## intermetallic Pd4Pt3Au [C2/m]
DFT (r2SCAN) results
average QTAIM charge of Pd: 0.13 e
average QTAIM charge of Pt: -0.13 e
average QTAIM charge of Au: -0.11 e

## YMg2Al [P4/mmm]
DFT (r2SCAN) results
average QTAIM charge of Y: 1.22 e
average QTAIM charge of Mg: 0.61 e
average QTAIM charge of Al: -2.43 e

## Au2SbTe [R-3m]
DFT (r2SCAN) results
hyperbolic bandwidth: 0.00 eV
mean imaginary dielectric constant ε₂ due to interband transitions at wavelengths of 800 to 2500 nm: 39

## Pmmn Ag3Sn(100) on top of Pmc2_1 AlInN2(100) [wurtzite (11-20)]
r²SCAN+rVV10 results
shortest interatomic distance across the interface: 2.18 Å
interface dipole barrier: 0.507 eV

## Al0.1875Ga0.8125As0.1875P0.8125/GaAsP (81.25% P) grown on AlP(110)
HSE06+SOC results
conduction band lineup (GaAs0.1875P0.8125 measured from Al0.1875Ga0.8125As0.1875P0.8125): 0.0996 eV
valence band lineup (Al0.1875Ga0.8125As0.1875P0.8125 measured from GaAs0.1875P0.8125): -0.105 eV
calculated bandgap of Al0.1875Ga0.8125As0.1875P0.8125: 2.10 eV
calculated bandgap of GaAs0.1875P0.8125: 2.09 eV

## LaBS3 [Pna21]
DFT (r2SCAN) results
total magnetic moment per atom: 0.0 μ_B/atom

## H3OBr [R3m]
HSE06+BSE results
ground-state direct-exciton binding energy: 0.739 eV
lowest optically allowed excitonic transition energy: 5.003 eV
RI at 589 nm (incl. excitons): 1.793

## barium vanadium fluoride (BaVF4) [Cmcm]
r²SCAN+U results
axial strain εa (%) at a volume strain of 1%: 0.19
relative change in lattice constant b (%) for a volume expansion of 1%: 0.76
per cent change in c-axis length for a unit-cell volume change of 1 per cent: 0.05

## tetragonal CsPb2Cl5
DFT (r2SCAN) results
electronic band gap at the r2SCAN level without SOC: 4.24 eV
expt.: optical gap 4.46 eV (powder, diffuse reflectance onset)

## TiCo5 [Cmmm], on the lattice of TiIr5
DFT (r2SCAN) results
remark: doubtful
electronic density of states near the Fermi level (within about 0.2 eV): 0.783 states/eV per atom
spin polarization P close to the Fermi level: -34.33 %
largest atomic spin magnetic moment: 1.945 μB

## intermetallic Rh3AgZn4 [P4/mmm]
DFT (r2SCAN) results
first-neighbor distance r(Rh–Zn): 2.57 Å
first-neighbor distance r(Ag–Zn): 2.65 Å

## intermetallic ZrTiNb [C2/m]
DFT (r2SCAN) results
⟨V_Bader⟩(Zr): 18.6 Å3
⟨V_Bader⟩(Ti): 14.7 Å3
⟨V_Bader⟩(Nb): 25.3 Å3